Calculated properties

Mg2TeSe in R3m | r²SCAN+rVV10 | calculated direct gap Eg^dir 2.35 eV | calculated energy gap including spin-orbit interaction 2.09 eV
P4/nmm BaHBr(001) on Fm-3m CaTe(100) | r²SCAN+rVV10 with HSE06 band edges | valence band offset (BaHBr relative to CaTe) -1.65 eV | conduction band offset (BaHBr relative to CaTe) 0.40 eV
Fe5Ga in C2/m, No. 12, spin-restricted | PBEsol | cell volume per atom 10.6 A^3/atom
MoPt2-type VPt2 in Immm, +2% biaxial strain in the (001) plane, other dimensions held | r2SCAN | density of states within about 0.2 eV of the Fermi energy 0.707 states/eV per atom | average Fermi velocity 4.580 10⁵ m/s | E_strain 21.72 meV atom⁻¹ | ⟨σ∥⟩ (tension positive) 11.36 GPa
Fe13Ni3 in Amm2 | r2SCAN | cell volume per atom 11.6 A^3/atom
MgTiRhIr in F-43m, No. 216 | r2SCAN | interband ε2 at 0.5 eV 89 | interband ε2 at 0.75 eV 68 | interband ε2 at 1 eV 54 | interband ε2 at 1.25 eV 44 | interband ε2 at 1.5 eV 30 | interband ε2 at 2 eV 19
TiWIr6 in P-6m2, No. 187 | r2SCAN | Ti 3d PDOS per atom integrated over occupied states 2.9 | band center ε_3d − EF of occupied Ti states -2.59 eV | W 5d PDOS per atom integrated over occupied states 4.9 | band center ε_5d − EF of occupied W states -3.78 eV | Ir 5d PDOS per atom integrated over occupied states 7.8 | band center ε_5d − EF of occupied Ir states -3.74 eV
Sn3As3P in I213, temperature: 300 | Boltzmann equation in PET-MAD, on a structure that the potential relaxed and DFT didn't | average phonon broadening relative to mode frequency at 300 K from the BTE with a machine-learning force field 0.49 % | relative contribution of four-phonon processes to the scattering of heat-carrying modes at 300 K, from the Boltzmann transport equation with a machine-learned potential 11.4 % | κ-weighted median phonon MFP (MLIP, BTE, 300 K) 202.2 nm
Hf3ZrN in Cm | r²SCAN+rVV10 | enthalpy of formation -0.84 eV atom⁻¹
Ti2Ni3Pd3 in Pmmm, No. 47 | r2SCAN | Ti 3d PDOS per atom integrated over occupied states 2.8 | band center ε_3d − EF of occupied Ti states -3.22 eV | Ni 3d PDOS per atom integrated over occupied states 8.9 | band center ε_3d − EF of occupied Ni states -2.30 eV | Pd 4d PDOS per atom integrated over occupied states 9.2 | band center ε_4d − EF of occupied Pd states -4.38 eV
Ti3Co2Au in P4/mmm | r2SCAN | average interband contribution to Im(ε) in the 800–2500 nm range 35
CaNi4Zn in P-6m2, No. 187 | r2SCAN | TC 132 K | mean-field critical temperature 172 K | Curie–Weiss θ 172 K | energy width of the spin-wave spectrum 496 meV
pyrochlore indium disilicate, germanium replacing oxygen (4-fold site), site fraction 1/28 | rMS-RPBEl (remark: doubtful: it includes the strain energy of another functional's geometry) | substitution energy E_sub 7.87 eV
iron(II) pyrophosphate (Fe2P2O7) in P21/c, No. 14 | r²SCAN+U | Fe 3d PDOS per atom integrated over occupied states 6.2 | centroid of the occupied Fe 3d PDOS (E_VBM = 0) -3.34 eV | P 3p PDOS per atom integrated over occupied states 1.0 | centroid of the occupied P 3p PDOS (E_VBM = 0) -6.96 eV | O 2p PDOS per atom integrated over occupied states 4.9 | centroid of the occupied O 2p PDOS (E_VBM = 0) -4.79 eV
Zr5TiIn6 in Immm, No. 71 | r2SCAN | electric field gradient Vzz at Ti 2.68 ×10²¹ V/m² | (Vxx − Vyy)/Vzz at the Ti site 0.37 | abs(CQ) for Ti 16.0 MHz | highest-frequency Ti NQR line 3.39 MHz
manganese(II) tungstate (MnWO4) in I41md, No. 109 | r²SCAN+U | cell volume per atom 11.7 A^3/atom [experimental value: MnWO4 (P2/c): volume = 11.58 Å³/atom (diffraction)]